Calculated properties

At the r2SCAN+U shifted to the HSE06 gap level, CoLa2NiO6 (space group R-3, #148) shows a refractive index at 589 nm (across c) of 3.27 and a refractive index at 589 nm (along c) of 3.10. According to r2SCAN meta-GGA, Co5Ge4Ni2 (space group P3m1, #156) has an energy of formation of -0.07 eV per atom. According to r2SCAN meta-GGA, Ta4MoFe (space group P4/mmm) has a largest atomic moment of 1.64 μB, a magnetisation of 0.00 T, a size of the spin polarisation at Fermi level of 0.00 % and a lead of parallel spins over the best other order of -8 meV per magnetic atom. At the r2SCAN meta-GGA level, AgCuZr6 (space group I4/mmm, #139) shows a permittivity at 633 nm (ε1) of -10 and a permittivity at 633 nm (ε2) of 23. According to r2SCAN meta-GGA, the germanium 3d core state in GeO16Si7 (space group P3_121, #152) (reference: germanium, in space group 227) has a binding energy from the valence band top of 28.85 eV, a binding energy shift of -0.51 eV, an initial state part of the shift of -2.22 eV and a screening part of the shift of 1.71 eV. According to r2SCAN+rVV10, a film of Li (110) on MnIr (110) has a work of separation of 2.57 J/m², a shortest distance across of 2.55 Å and a contact potential of -1.75 eV. According to optB86b-vdW, hexagonal close-packed Tl has a volume of 29.7 Å³ per atom. In the lab, it shows a volume of 28.57 Å³/atom (297 K, diffraction). According to r2SCAN meta-GGA, CsBa(BH4)3 (space group P21212) has a mean electron mass of 1.40 electron masses.